| compound | space group | system | theory | result | experiment |
|---|---|---|---|---|---|
| MoSTe | #160 | ultrathin sheet, layer count 5 | PET-OMat-S+D3(BJ) (machine-learned potential) | cleavage energy 0.68 J/m² | - |
| Tl2Zr(BO3)2 | R-3m | - | HSE | calculated band gap 4.78 eV | - |
| beta-TaNO | #14 | (001) surface, 7.7 Å thin film | HSE06@PBE | calculated smallest direct gap 3.243 eV | bulk TaNO (P21/c): smallest direct gap = 2.67 eV (powder, optical) |
| TaNb2C3 | #164 | - | GGA-PBEsol | bulk modulus 328 GPa | - |
| RbTlPtO2 | #44 | - | HSE | net moment 0.00 μB per atom | - |
| PbSnF8 | #65 | (010) surface | DD-RSH-CAM, with the vacuum from r²SCAN+rVV10 | surface ionisation energy by DD-RSH-CAM 15.01 eV; surface electron affinity by DD-RSH-CAM 7.39 eV | - |
| CsLuS2 | #166 | - | GGA-PBE | static permittivity 13.4 | - |
| MoSCl | F-43m | - | optB88-vdW | energy of formation -1.07 eV per atom | - |